Computed values

Compound, Space group, Functional, Frequency-pressure slope of the highest phonon mode [cm-1/GPa], −d ln ω_max/d ln V, Minimum Grüneisen coefficient of vibrational modes with wavenumbers of at least 50 cm-1, Bulk modulus (K) [GPa], measured
MnZnF5, "C2/c, no. 15", r²SCAN+U, 5.9, 0.59, -4.2, 64, -
Zn2SrO3, "Immm, no. 71", r2SCAN meta-GGA, 6.2, 1.41, 0.3, 132, -
Sn3Ge, P-4m2, r2SCAN meta-GGA, 5.2, 1.17, 1.17, 48, -
potassium hypochromate, "Fmm2, no. 42", r²SCAN+U, 4.3, 0.18, 0.16, 34, -
Mg2BaO3, "Immm, no. 71", r2SCAN meta-GGA, 5.7, 1.27, 0.61, 116, -
TaLa2NaO6, "P2_1/c, no. 14", r2SCAN meta-GGA, 4.5, 0.66, 0.39, 108, -
Ru4SrSb12, "Im-3, no. 204", r2SCAN meta-GGA, 5.1, 2.32, 0.0, 100, -
khatyrkite (copper dialuminide), -, r2SCAN meta-GGA, 5.6, 1.93, 1.3, 114, "bulk modulus = 113.4 GPa (4.2 K, ultrasonic pulse-echo)"
RhLaAs, "I4_1md, no. 109", r2SCAN meta-GGA, 4.3, 2.01, 1.1, 111, -